PBE predicts that tetragonal TiMnFe4Si2 in I41/amd, No. 141 has a theoretical density of 7.09 g/cm³, an energy relative to competing phases of 10 meV per atom, a cohesive energy (E_coh) of 5.25 eV per atom and a density of states at the Fermi level of 0.85 per eV per atom.
PBE predicts that cubic Li6NH3 in Pm-3n, No. 223 has a net magnetization of 0.0 μB/atom.
PBEsol+DMFT at 600 K predicts that hexagonal CrPt in P63/mmc, No. 194 (kelvin: 600) has a magnetic-ion contribution to the states at the poorer edge of the DMFT gap (0 if there is no gap or a wide band sets it) of 0.0 %.
PBEsol, at 300 K with vibrations gives tetragonal TaIr in P4/mmm, No. 123 a PBEsol volume at 300 K including vibrational effects of 15.72 Å³ per atom. When TaIr (Pmma) is measured, the volume is 15.47 Å³/atom (diffraction).
an optimally tuned hybrid with spin-orbit coupling predicts that Mg2ZnTeO6 in R3 has a calculated bandgap energy of 5.3 eV.
r2SCAN+rVV10 gives hexagonal Rb2Zn2AsP in P-6m2, No. 187 a theoretical density of 4.22 g/cm³, an energy relative to competing phases of 7 meV per atom and a cohesive energy (E_coh) of 2.49 eV per atom.
r2SCAN+rVV10 gives rhombohedral PbPtCl6 in R-3, No. 148 a theoretical density of 5.08 g/cm³, an energy relative to competing phases of 59 meV per atom and a cohesive energy (E_coh) of 3.08 eV per atom.
r2SCAN gives cubic CaIn2S4 a mean atomic volume of 25 Å³ per atom. As measured, CaIn2S4 (Fd-3m) has a volume of 22.33 Å³/atom (diffraction).
r2SCAN predicts that tetragonal MnNbO4 in P-421m, No. 113 has an enthalpy of formation of -2.5 eV per atom.
PBE gives orthorhombic Fe2Co2PtNi3 in Pmm2, No. 25 (-0.8% uniaxial strain along [100]) a distance from Pt to its farthest first-shell neighbor of 2.620 angstrom and an average strain perpendicular to the loading direction of 0.303 %.
PBE predicts that AlB2-type TaB2 in P6/mmm, No. 191 has a lowest q = 0 optical phonon frequency ν_opt (minus sign if imaginary) of 397.0 cm^-1.
r2SCAN predicts that chalcopyrite-type CuPN2 has a theoretical density of 5.32 g/cm³, an energy relative to competing phases of 16 meV per atom and a cohesive energy (E_coh) of 4.48 eV per atom.